Simulation summary

* BaAu₂BiP (space group P2₁/m, No. 11): r²SCAN+rVV10 L* (CIELAB colour) 73, CIELAB a* -4, b* 0.00, CIELAB chroma C* 4
* RuO₂ (space group Pnma, No. 62): r²SCAN+rVV10 magnetic moment per atom 0.0 μB per atom
* InSe (0001) [P6₃/mmc]/RuAs₂ (010): r²SCAN+rVV10 with HSE06 band edges VBO (InSe relative to RuAs₂) 0.15 eV, CBO (InSe relative to RuAs₂) 0.27 eV
* amorphous Al₁₅Cu₃₅Ni₁₀Zr₄₀ alloy: r2SCAN meta-GGA (remark: a learned potential made the glass) Kubo-Greenwood resistivity at 300 K 186 μΩ-cm
* Pd6AuZn (space group P4/mmm): r2SCAN meta-GGA enthalpy of formation -0.2 eV atom⁻¹
* NiB (space group I4₁/amd, No. 141): r2SCAN meta-GGA partial DOS of Ni 3d states at E_F per eV and Ni atom 0.85, partial DOS of B 2p states at E_F per eV and B atom 0.33
* CsYPtTe3 (space group P21/m): r²SCAN+rVV10 theoretical bandgap 0.0 eV
* Sr₈Cu₇CdF₃₂ (space group Immm, No. 71): r²SCAN+U bulk modulus B_0 73 GPa
* Ca₆Sn₂NF (space group Fm3̄m, No. 225): GW (G0W0 from r²SCAN) theoretical smallest direct gap 0.88 eV, renormalisation factor Z at the valence-band maximum 0.72, QP weight at the CBM 0.71, theoretical fundamental gap including spin–orbit effects 0.77 eV, theoretical direct gap E_g,dir with spin-orbit coupling included 0.77 eV
* RbAuI3 (space group C2/m): LAK unit-cell edge length a 13.156 Å, length of lattice vector b 7.985 Å, lattice parameter c 9.337 Å, beta 116.22 °; vs experiment: a = 13.447, b = 7.873, c = 8.767 Å (single crystal, 200 K, single-crystal X-ray diffraction, on the paper's own axes)
* ZrFeB4 (space group Cmmm): r2SCAN meta-GGA partial DOS of Zr 4d states at E_F per eV and Zr atom 0.22, partial DOS of Fe 3d states at E_F per eV and Fe atom 0.67, partial DOS of B 2p states at E_F per eV and B atom 0.063
* SrBeNpN₃ (space group P2₁/m, No. 11): r2SCAN meta-GGA theoretical bandgap 0.9 eV